DFT results

formula  space group  system  method  remark  result  expt.
PbCl2-type calcium chloride  -  -  DFT-HSE06  -  theoretical bandgap energy 6.69 eV  CaCl2 (Pnnm): band gap 10.5 eV (single crystal, XPS and quantum yield)
Ba-122 (Ba122)  -  -  SCAN  -  density of states N(E) averaged over approximately E$_{F}$ ± 0.2 eV 0.581 states/eV per atom  -
AlY$_{2}$Si$_{2}$  No. 71  -  DFT-PBE  -  shear modulus 58 GPa; Young's modulus 143 GPa  -
ZnAg$_{3}$  No. 221  -  rev-vdW-DF2  -  minimum optical phonon frequency ω$_{min}$ at the Γ point (imaginary modes negative) 79.62 cm-1  -
Ti$_{2}$CO  No. 166  -  MACE-MPA-0 (machine-learned potential)  -  elastic tensor component C$_{44}$ 100.6 GPa; Hill-averaged Poisson ratio 0.266; longitudinal acoustic velocity (polycrystalline average) 8.531 km/s; transverse sound velocity v$_{t}$ of the polycrystalline aggregate 4.814 km/s; Debye temperature derived from elastic moduli 737.2 K  -
Bi$_{2}$YO$_{4}$Cl  No. 123  -  rVV10  -  V/N 17.1 Å³ per atom  volume 16.46 Å³/atom (diffraction)
BaLiPo$_{3}$  No. 63  -  r2SCAN+rVV10  -  theoretical bandgap energy 0.00 eV  -
Sb$_{2}$AlNAs$_{2}$  No. 119  -  PET-MAD-S 1.6 (machine-learned potential)  doubtful: it relaxed to a cell whose proportions differ from the given one's by over 8%  formation energy per atom 0.30 eV/atom  -
AlInCu$_{2}$O$_{4}$  No. 164  -  DFT-PBE  doubtful  average high-frequency dielectric constant 5.426  -
FeBa$_{2}$IO$_{6}$  No. 8  -  DFT-r2SCAN  -  magnetization M 0.00 μB per atom  -
FeCo  -  thin (110)-oriented layer, thickness: approx. 8 Å  WC  -  magnetization M 2.25 μB per atom  -
IrNaRbO$_{4}$  No. 15  -  r2SCAN+rVV10  -  magnetization M 0.00 μB per atom  -
Pb2TiSnO6  Pmm2  at 4 GPa  SCAN  -  theoretical lowest direct band-gap energy E$_{dir}$ 2.895 eV  -
tetragonal thallium indium diselenide  -  -  DFT-PBEsol  -  V/N 27.2 Å³ per atom  volume 27.90 Å³/atom (diffraction)
MoP  P-6m2  at 2 GPa  DFT-r2SCAN  -  bulk resistivity at room temperature 10.8 μΩ·cm  -
AlB$_{2}$N$_{3}$  No. 8  biaxially strained by +1.2% in the (001) plane  rev-vdW-DF2  -  V/N 9.1 Å³ per atom  -